{"compound": "ScTiCo₂", "space_group": "P4/mmm, tetragonal", "method": "r2SCAN", "E_f [eV atom⁻¹]": -0.4}
{"compound": "Sc5Au4Sn", "space_group": "P4/mmm", "method": "r2SCAN", "E_f [eV atom⁻¹]": -0.8}
{"compound": "In₄SeS₃", "space_group": "R3m, rhombohedral", "method": "r2SCAN+rVV10", "E_f [eV atom⁻¹]": -0.7}
{"compound": "Ta2Te5", "space_group": "Pnma", "method": "r2SCAN+rVV10", "E_f [eV atom⁻¹]": -0.4}
{"compound": "Ba₂PdIn₃", "space_group": "Cm, monoclinic", "method": "r2SCAN", "E_f [eV atom⁻¹]": -0.6}
{"compound": "Sr2GeS4", "space_group": "P21/m", "method": "LDA", "remark": "doubtful: it includes the strain energy of another functional's geometry", "E_f [eV atom⁻¹]": -1.5}
{"compound": "Mg₄LaGe₃", "space_group": "P4/mmm, tetragonal", "method": "r2SCAN+SOC", "E_f [eV atom⁻¹]": -0.5}
{"compound": "K₃LuH₂F₄", "space_group": "C2/m, monoclinic", "method": "PET-MAD-S 1.6 (machine-learned potential)", "E_f [eV atom⁻¹]": -2.5}
{"compound": "KCu2F5", "space_group": "C2/c", "method": "r2SCAN", "E_f [eV atom⁻¹]": -2.1}
{"compound": "RbCa₂Cl₅", "space_group": "C2/m, monoclinic", "method": "r2SCAN+rVV10", "E_f [eV atom⁻¹]": -2.6}
{"compound": "IrRh₅Co₈", "space_group": "C2, monoclinic", "method": "MACE-MPA-0 (machine-learned potential)", "E_f [eV atom⁻¹]": 0.1}
{"compound": "HfZr₃N₄", "space_group": "Pm3̄m, cubic", "method": "r2SCAN", "E_f [eV atom⁻¹]": -1.9}
{"compound": "NaCaMnBr6", "space_group": "P312", "method": "r2SCAN+U+rVV10", "E_f [eV atom⁻¹]": -1.5}
{"compound": "CoPtAl₂", "space_group": "P1, triclinic", "method": "HSE06", "remark": "doubtful: it includes the strain energy of another functional's geometry", "E_f [eV atom⁻¹]": -0.9}
{"compound": "YSn₂", "space_group": "Cmcm, orthorhombic", "method": "r2SCAN", "E_f [eV atom⁻¹]": -0.6, "measured": "formation enthalpy = -194.5 kJ/mol (direct isoperibol calorimetry)"}
{"compound": "CrTeSe₄", "space_group": "P2/m, monoclinic", "method": "vdW-DF-cx", "E_f [eV atom⁻¹]": -0.2}
{"compound": "La₅IrS₄", "space_group": "I4/m, tetragonal", "method": "r2SCAN", "E_f [eV atom⁻¹]": -2.1}
{"compound": "Zr₆NbN₈", "space_group": "Fm3̄m, cubic", "method": "r2SCAN", "E_f [eV atom⁻¹]": -1.8}
{"compound": "Th₂Se₃ (dithorium triselenide)", "space_group": "Pnma, orthorhombic", "method": "r2SCAN", "E_f [eV atom⁻¹]": -2.0, "measured": "formation enthalpy = -936 kJ/mol (298 K, static bomb calorimetry)"}
{"compound": "GaAlS₃", "space_group": "Cc, monoclinic", "method": "SCAN+rVV10", "E_f [eV atom⁻¹]": -1.1}
{"compound": "AcAlN2", "space_group": "P212121", "method": "r2SCAN", "E_f [eV atom⁻¹]": -1.4}
{"compound": "Hf₂Ni₂Pd", "space_group": "P4/mbm, tetragonal", "method": "r2SCAN", "E_f [eV atom⁻¹]": -0.6}
{"compound": "BaZrN₂", "space_group": "P4/nmm, tetragonal", "method": "r2SCAN+rVV10", "E_f [eV atom⁻¹]": -1.6}
{"compound": "KTm2Cu3Se5", "space_group": "Cmcm", "method": "r2SCAN+rVV10", "E_f [eV atom⁻¹]": -1.3}